CrI2 (C2/m) by r2SCAN+U+rVV10 -> B_0 17 GPa
tetragonal TiVN₂ (P4/mmm, no. 123) by DFT-r2SCAN -> B_0 283 GPa
ScAu2Sn (P4/mmm) by PET-OMat-S (machine-learned potential) -> B_0 91 GPa
triclinic LiWF₆ (P-1, no. 2) by r2SCAN+U -> B_0 16 GPa
ScZr3C4 (P2/c) by DFT-r2SCAN -> B_0 210 GPa
tetragonal Mg₂Pd₆Ag (P4₂/mnm, no. 136) by DFT-r2SCAN -> B_0 138 GPa
monoclinic Mg₈PtZn₂ (C2/m, no. 12) by DFT-r2SCAN -> B_0 51 GPa
anatase (titania) by GFN1-xTB (tight binding) -> B_0 126 GPa; vs experimental value: bulk modulus 178 GPa (powder, high-pressure X-ray diffraction)